Calculated properties

1. Li2Al2TeO7 in R32: r²SCAN+rVV10 density ρ 3.37 g/cc, decomposition energy ΔEd (compound minus competing phases) 288 meV atom⁻¹, atomisation energy per atom 4.92 eV/atom
2. HfNbC2 in P4/mmm: r2SCAN density of states N(E) averaged over approximately EF ± 0.2 eV 0.281 states/eV per atom, average Fermi velocity 7.521 10⁵ m/s, Hill-averaged shear modulus GH 206.8 GPa, E_VRH 497.2 GPa, elastic constant C11 542.6 GPa, elastic constant C12 165.6 GPa
3. Cd2SnSiAs4 in I-4: r²SCAN+rVV10 formation enthalpy -0.18 eV/atom
4. Cd4ZnSe4Te in R3m, uniaxial [0001] strain of -2%: HSEsol computed energy band gap 0.72 eV
5. Na3PS4 in I-42m: HSE06 computed direct band gap 3.43 eV; vs observed: Na3PS4 (P-421c): band gap 4.05 eV (powder, UV-vis diffuse reflectance)
6. Po2O3(CO3) in Cmc21: HSE06 computed energy band gap 4.33 eV
7. TiPt2 in Cmmm: SevenNet-0 (machine-learned potential) (remark: without LO-TO splitting) highest-frequency Γ mode without LO–TO splitting 229 cm^-1
8. Zr3AsSe3 in P3m1: r2SCAN net transport spin polarization along the majority-spin direction 0.0 %, minimum plasma frequency over all directions 0.31 eV, highest Drude plasma frequency along any direction 2.29 eV, ρ0λ 33.3 10⁻¹⁶ Ω m², resistivity–mean free path product along the most favorable axis 22.5 10⁻¹⁶ Ω m², worst-axis ρλ product 768.1 10⁻¹⁶ Ω m²